We ran DFT (r2SCAN) on Ba4Se3Te (I4/mmm) (+1% uniaxial strain along [110]) and found that its lowest optical phonon at the zone centre (negative if imaginary) is 48.48 cm⁻¹, its mean electronic relative permittivity is 4.898 and its long-wavelength refractive index (mean over directions) is 2.213.
When a C interstitial defect (C_i) in Al7BN8 (Cm, monoclinic) is calculated with hybrid DFT (HSE06), the transition level above valence band (+1/0) is 2.46 eV, the transition level below conduction band (+1/0) is 2.59 eV, the transition level above valence band (0/-1) is 3.52 eV, the transition level below conduction band (0/-1) is 1.53 eV, the transition level above valence band (-1/-2) is 3.77 eV and the transition level below conduction band (-1/-2) is 1.29 eV.
We ran DFT (r2SCAN) on a self-trapped electron polaron in calcite-type indium borate (remark: no self-trapped carrier was found) and found that its trapping energy is 0.00 eV.
When Tl3TbTm2Se6 (C2/m, monoclinic) is calculated with r2SCAN+rVV10, the mean Bader charge (Tl) is 0.58 e, the mean Bader charge (Tb) is 1.87 e, the mean Bader charge (Tm) is 1.89 e and the mean Bader charge (Se) is -1.23 e.
When Ca5ScIn6 (Immm, orthorhombic) is calculated with DFT (r2SCAN), the nearest neighbours (Sc–In) is 3.08 Å and the nearest neighbours (Ca–In) is 3.22 Å.
When SbSF (P2_1/c, monoclinic) is calculated with r2SCAN+rVV10, the volume is 20.6 Å³/atom.
When MnZnSn2O6 (R3, rhombohedral) is calculated with HISS, the computed band gap is 3.29 eV.
When BaThS3 (Pnma, orthorhombic) is calculated with r2SCAN+rVV10, the field gradient Vzz (Ba) is -7.04 ×10²¹ V/m², the field gradient's asymmetry (Ba) is 0.94, the quadrupole coupling size (Ba) is 40.2 MHz, the highest NQR line (Ba) is 22.9 MHz, the field gradient Vzz (Th) is -9.36 ×10²¹ V/m² and the field gradient's asymmetry (Th) is 0.96.
When SrNb5O8 (P4/m, tetragonal) is calculated with DFT (r2SCAN), the mean phonon frequency is 332 cm-1, the Debye temperature of the mean phonon frequency is 636 K, the widest phonon gap is 25 cm-1, the zero point energy is 61.7 meV/atom and the isochoric specific heat at 298 K is 0.406 J/(g K).
We ran DFT (r2SCAN) on ZnInPS(11-20) (R3m, rhombohedral) (slab thickness = 4.0 Å) and found that its surface energy is 0.47 J/m2.
We ran DFT (r2SCAN) on Sr4N2HI (R-3m, rhombohedral) and found that its hole mass (in the ab plane) is 11 m_e.
When NbAu (P4/mmm) is calculated with DFT (r2SCAN), the resistivity times mean free path along worst axis is 13.0 ×10⁻¹⁶ Ω m².
We ran DFT (r2SCAN) on HfTeO5 (C2/c, monoclinic) (at a temperature of 600 K) and found that its lattice thermal conductivity is 6.2 W/(m K), its isotopically pure lattice thermal conductivity is 6.2 W/(m K), its lattice thermal conductivity in 100 nm grains is 5.0 W/(m K), its lattice thermal diffusivity is 2.0 mm²/s, its isochoric heat capacity is 3.02 MJ/(m³ K) and its heat capacity weighted anharmonic linewidth percent of frequency is 3.4.
When TbMn4Al8(110) (I4/mmm, tetragonal) (outermost layer half a layer of Mn, subsurface 2 Al) is calculated with DFT (r2SCAN) (remark: 4f moments left out), the moment within spheres of topmost atoms (Mn) is 3.87 μB.
We ran DFT (r2SCAN) on Sc6As2P3Te (C2/m, monoclinic) and found that its resistivity times mean free path along worst axis is 42.4 ×10⁻¹⁶ Ω m².
We ran LAK on ZnAl2O4 spinel (Fd-3m) and found that its volume is 9.6 Å³/atom. Experimentally, it has a volume of 9.46 Å³/atom (diffraction).
We ran DD-RSH-CAM with spin-orbit coupling on Ba4HfAs4 (P42/nmc) and found that its computed excess of the least direct gap over the band gap by DD-RSH-CAM is 0.02 eV.
We ran DFT (r2SCAN) on Hf2Zr7InC8Sb (P3m1, trigonal) and found that its elongation of the equilibrium shape is 1, its flatness of the equilibrium shape is 5.55, its share of the equilibrium shape on its main form of face is 74 % and its mean surface energy of the equilibrium shape is 0.93 J/m².
When Sr3AuIn3Ge2 (P-62m, hexagonal) is calculated with hybrid DFT (HSE06), the computed band gap is 0.00 eV.
We ran DFT (r2SCAN) on Hf3Ni3As4 (I-43d, cubic) and found that its gap slope with pressure is 5.3 meV/GPa, its computed gap slope with log volume is -0.83 eV, its computed least direct gap slope with log volume is -1.74 eV and its hydrostatic bulk modulus is 156 GPa.
When HfNb2 (Cmmm, orthorhombic) is calculated with hybrid DFT (HSE06), the lowest optical phonon at the zone centre (negative if imaginary) is 70.93 cm⁻¹.
When BiCu3Co4O12 (Im-3, cubic) is calculated with r2SCAN+U, the computed least direct gap is 0.53 eV, the computed band gap with spin-orbit coupling is 0.50 eV and the computed least direct gap with spin-orbit coupling is 0.50 eV.
We ran r2SCAN+U on Ba4Fe3O10 (I4/mmm) and found that its volume is 13.5 Å³/atom.
When KHoW2O8 (C2/c) is calculated with DFT (r2SCAN), the electronic permittivity is 4.05, the ionic permittivity is 8.52, the refractive index is 2.01, the birefringence is 0.078, the reflectance below the gap is 0.113 and the electronic polarisability is 18.8 Å³ per formula unit.